First-principles data

L12 LuAl₃ by DFT-r2SCAN → energy above hull 0.0 meV/atom, cohesive energy 4.23 eV/atom, states at Fermi level 0.28 per eV per atom, unenhanced Sommerfeld coefficient 2.60 mJ/(mol K²), density 5.91 g/cm³ [expt.: Sommerfeld coefficient 4 mJ/(mol K²) (at low temperatures, by relaxation calorimetry, on a single crystal)]
Zr₅Te₈ (space group C2/m) by r2SCAN+rVV10 → energy above hull 0.0 meV/atom, cohesive energy 4.92 eV/atom, states at Fermi level 0.44 per eV per atom, unenhanced Sommerfeld coefficient 13.5 mJ/(mol K²), density 6.49 g/cm³, formation energy with spin-orbit coupling -1.072 eV/atom